Simulation summary

- L21 Cu$_2$ZnAl (space group Fm$\bar{3}$m, No. 225): HSEsol calculated VBM–CBM gap 0.00 eV
- Ag$_4$CoF$_7$ (space group P$\bar{1}$, No. 2): HSE06 calculated VBM–CBM gap 1.65 eV
- Zr$_4$RuRh (space group P4/mmm, No. 123): HSE06 calculated VBM–CBM gap 0.00 eV
- MgInBi (space group F$\bar{4}$3m, No. 216): TM calculated VBM–CBM gap 0.00 eV
- TiRuRhTl (space group F$\bar{4}$3m, No. 216): HSE06 calculated VBM–CBM gap 0.00 eV
- Li4MnCr3(PO4)4 (space group Pm): HSE06 calculated VBM–CBM gap 3.49 eV
- HgSe (mercuric selenide) (space group Pm$\bar{3}$n, No. 223): r2SCAN+rVV10 calculated VBM–CBM gap 0.00 eV; vs lab value: HgSe (F-43m): band gap 0.0 eV (zero-gap material)
- C9H6F3N (space group P21/c): r2SCAN+rVV10 calculated VBM–CBM gap 4.56 eV
- Sr$_2$MgBi$_2$ (space group Cmc2$_1$, No. 36): r2SCAN calculated VBM–CBM gap 1.02 eV
- MnAlGe (manganese aluminum germanide) (space group Pnma, No. 62): HSE06 calculated VBM–CBM gap 0.00 eV; vs lab value: MnAlGe (P4/nmm): band gap 0 eV (metallic, no gap)
- NaLiS (space group P4/nmm): GW (G0W0 from r2SCAN) calculated VBM–CBM gap 5.35 eV
- C$_{12}$H$_{10}$CoN$_8$ (space group P$\bar{1}$, No. 2): r2SCAN+rVV10 calculated VBM–CBM gap 1.34 eV
- CoSb$_3$ (cobalt triantimonide) (space group Im$\bar{3}$, No. 204): r2SCAN calculated VBM–CBM gap 0.43 eV; vs lab value: band gap 0.2 eV (skutterudite, approximate)
- Sr$_6$Y$_3$Cu$_8$FeO$_{22}$ (space group P2/m, No. 10): r2SCAN+U calculated VBM–CBM gap 0.00 eV
- BaCaZn4O6 (space group C2/m): vdW-DF2 calculated VBM–CBM gap 1.70 eV
- BaPdGa (space group C2/m, No. 12): r2SCAN calculated VBM–CBM gap 0.00 eV
- La$_2$Ni$_3$PdSb$_4$ (space group P$\bar{4}$m2, No. 115): HSE06 calculated VBM–CBM gap 0.00 eV
- FeCo$_3$Au$_3$ (space group Cm, No. 8), uniaxially strained by -3% along [100]: r2SCAN calculated VBM–CBM gap 0.00 eV
- Sc$_x$Y$_{1-x}$N (x = 0.369) (space group Fm$\bar{3}$m, No. 225), disordered solid solution: HSE06 calculated VBM–CBM gap 1.06 eV
- KHg(CN)$_2$Cl·H$_2$O (space group Pnma, No. 62): HSE06 calculated VBM–CBM gap 4.19 eV
- Ba$_2$ZnSeO$_6$ (space group Fm$\bar{3}$m, No. 225): HSE06 calculated VBM–CBM gap 1.46 eV
- Ta4Pt5Sn5 (space group I-4): r2SCAN calculated VBM–CBM gap 1.18 eV
- Pb6STe5 (space group C2/m), +2% biaxial strain in the (010) plane, other dimensions held: r2SCAN calculated VBM–CBM gap 0.96 eV
- NiCrTiS$_4$ (space group Imma, No. 74): r2SCANh calculated VBM–CBM gap 0.00 eV